| Compound | Space group | System | Method | Remark | Calculated bandgap [eV] | measured |
|---|---|---|---|---|---|---|
| Fr2VCl5F | I4mm | - | HSE | - | 2.80 | - |
| Pd2Cl5F3 | Cm | -1.2% biaxial strain in the (001) plane | MS0 | - | 0.74 | - |
| Mn<sub>2</sub>Am<sub>2</sub>O<sub>7</sub> | Fd-3m, cubic | - | HSE | - | 0.00 | - |
| Rb4WO5 | I4 | - | DD-PBE0 | - | 5.96 | - |
| delafossite AgFeO2 | R-3m | - | HSE | - | 2.39 | optical gap 1.82 eV (3-layer polytype, powder, diffuse reflectance) |
| TlCu<sub>2</sub>IBr<sub>2</sub> | P2<sub>1</sub>/m, monoclinic | - | HSE | - | 3.14 | - |
| Th3N4 | R-3m | - | GW (G₀W₀@r2SCAN) | - | 2.49 | band gap 1.7 eV |
| Nb<sub>6</sub>RuAu | Pm-3, cubic | - | r²SCAN | - | 0.00 | - |
| Ti<sub>6</sub>CSb | R-3, rhombohedral | - | HISS | - | 0.00 | - |
| MnF2 | P42/nmc | - | HSE | - | 5.24 | MnF2 (rutile, P42/mnm): band gap 9.0 eV |
| C11H11NO5 | P-1 | - | r2SCAN+rVV10 | - | 2.87 | - |
| W<sub>2</sub>IrRh | Pmma, orthorhombic | 1/1 SL | r²SCAN | - | 0.00 | - |
| In<sub>2</sub>Se<sub>3</sub> | I4<sub>1</sub>md, tetragonal | - | HSE | - | 2.27 | In2Se3 (α): band gap 1.2 eV |
| C<sub>10</sub>H<sub>14</sub>S<sub>2</sub> | C2/c, monoclinic | - | HSE | - | 4.18 | - |
| Sn<sub>2</sub>PtSe<sub>6</sub> | C2/m, monoclinic | - | r²SCAN | - | 0.72 | - |
| Cu<sub>2</sub>HgSiS<sub>4</sub> | Pmn2<sub>1</sub>, orthorhombic | - | HSE | - | 1.69 | - |
| Rb<sub>2</sub>Al<sub>2</sub>BiAsH<sub>2</sub> | Pm, monoclinic | -1.6% uniaxial deformation along [010] | N12-SX | - | 2.07 | - |
| Tl<sub>2</sub>Mn<sub>2</sub>SbSe<sub>6</sub> | C2/m, monoclinic | - | HSE | - | 0.00 | - |
| Ba3ZnU2O9 | P-3m1 | - | HSE | - | 3.81 | - |
| HgBe<sub>3</sub>Te<sub>4</sub> | I-42m, tetragonal | - | r2SCAN+rVV10 | - | 1.46 | - |
| Ni3Ga2Se2 | R-3m | - | rev-vdW-DF2 | - | 0.00 | - |
| HfZrSe<sub>4</sub> | Pc, monoclinic | - | rev-vdW-DF2 | - | 0.68 | - |
| RbDySe<sub>4</sub> | P4/nbm, tetragonal | - | HSE | 4f levels left out | 1.23 | - |
| P | Fmmm, orthorhombic | at 3 GPa | PBEsol+D3(BJ) | doubtful | 0.00 | P (black phosphorus) at ambient pressure: band gap 0.31 eV (direct, bulk) |
| Cs<sub>3</sub>KW<sub>2</sub>S<sub>8</sub> | P-3m1, trigonal | - | HSE | - | 3.02 | - |
| Na<sub>5</sub>CuO<sub>2</sub>Te | P4/mmm, tetragonal | - | DD-r2SCANH | - | 3.51 | - |
| B<sub>15</sub>PN<sub>16</sub> | C2, monoclinic | - | HSE06+D3 | - | 3.68 | - |
| spinel ZnGa<sub>2</sub>O<sub>4</sub> | Fd-3m, cubic | - | HSE | - | 4.40 | - |
| La<sub>2</sub>GaCu<sub>3</sub>O<sub>6</sub> | C2/m, monoclinic | - | GGA-PBEsol | doubtful: it relaxed to a cell whose proportions differ from the given one's by over 8% | 2.15 | - |
| AsP5 | Cm | - | HSE | - | 0.77 | - |
| Ce<sub>2</sub>Np<sub>2</sub>S<sub>7</sub> | Imm2, orthorhombic | - | r²SCAN | - | 0.00 | - |
| C<sub>10</sub>H<sub>6</sub>Br<sub>2</sub>Cl<sub>4</sub>CuN<sub>2</sub> | C2/c, monoclinic | - | r2SCAN+rVV10 | - | 1.38 | - |